Poisson's ratio: theory against experiment

LiF (Fm-3m): calculated: r²SCAN 0.2; rev-vdW-DF2 0.204; optB88-vdW 0.204; RPBE 0.229; PBE 0.218; PBE0 0.213; BEEF-vdW 0.212; PBEsol 0.209 | lab: 0.225; 0.216 (NaCl structure, polycrystal, 298 K, Voigt-Reuss-Hill average of single-crystal constants, from single-crystal elastic constants)
rock-salt RbCl: calculated: SevenNet-0 (machine-learned potential) 0.258; PBEsol 0.284; r2SCAN+D3 0.294; LDA 0.306; HSE06 0.274; PBE0 0.274; PBE 0.272; PET-OMat-S (machine-learned potential) 0.273 | lab: 0.297 (isotropic average of measured elastic constants); 0.298 (NaCl structure, polycrystal, 298 K, Voigt-Reuss-Hill average of single-crystal constants, from single-crystal elastic constants); 0.29 (cubic, 293 K, polycrystalline average calculated from single-crystal elastic data); 0.299 (rock salt, 298 K, Hill average from single-crystal stiffnesses, ultrasonic pulse)
inverse spinel Fe3O4: calculated: AM05 0.355; LDA 0.348; PBE 0.355; revPBE 0.354; RPBE 0.354; PBEsol 0.362; vdW-DF2 0.35; BLYP 0.342 | lab: 0.263 (cubic, polycrystal, 293 K); 0.26 (magnetite, isotropic polycrystalline average); 0.27
B2 TmZn: calculated: LDA 0.306; r2SCANh 0.248; PBE 0.272; LAK 0.243; HSE06 0.24; PBEsol 0.283; r²SCAN 0.259; PBE0 0.235 | lab: 0.27 (single crystal, 300 K, Hill average of measured single-crystal elastic constants)
c-BN: calculated: LDA 0.117; PBE+D3 0.117; MACE-MPA-0 (machine-learned potential) 0.161; HSE06 0.119; PBE 0.118; PBE0 0.119; PET-OMAD-S (machine-learned potential) 0.146; optB86b-vdW 0.119 | lab: 0.12 (cubic, polycrystal, 298 K)
Dy2O3 (Ia-3): calculated: r²SCAN 0.31 | lab: 0.313 (Mn2O3 type, polycrystal, 298 K, resonance)
scheelite-type SrMoO4: calculated: PET-OMat-S (machine-learned potential) 0.294; LDA 0.314; PBEsol 0.298; PET-OMAD-S (machine-learned potential) 0.298; r²SCAN 0.29 | lab: 0.301 (Hill average from single-crystal elastic constants, ultrasonic pulse)
hcp Y (P63/mmc): calculated: MS2 0.213; B3LYP 0.231; PBEsol 0.239; r2SCANh 0.205; PBE 0.236; r²SCAN 0.243; PBE0 0.197; HSE06 0.206 | lab: 0.265 (derived from other measured elastic data); 0.27 (α); 0.243 (298 K)
bcc Cs: calculated: r2SCAN+D4 0.336; vdW-DF 0.351; LDA 0.332; r2SCAN+rVV10 0.336; r²SCAN 0.34; MACE-MPA-0 (machine-learned potential) 0.476; PBE 0.357; PBEsol 0.349 | lab: 0.295; 0.3 (bcc)
bcc Na: calculated: PBE 0.344; r2SCAN+D3 0.332; MS2 0.32; vdW-DF2 0.354; vdW-DF3-opt2 0.358; LDA 0.347; r²SCAN 0.334; PBEsol 0.341 | lab: 0.34 (bcc, 298 K, annealed); 0.342 (bcc)
NbN (Fm-3m): calculated: revPBE+D3 0.314; LDA 0.316; PBE 0.314; r²SCAN 0.323; PBEsol 0.321; BEEF-vdW 0.32; HSE06 0.308; PBE+D3 0.316 | lab: 0.26 (sound velocity)
L12 YbAl3: calculated: r²SCAN 0.14 | lab: 0.182 (polycrystal, PECS sintered); 0.181 (polycrystal, 97% dense, 295 K, resonant ultrasound spectroscopy)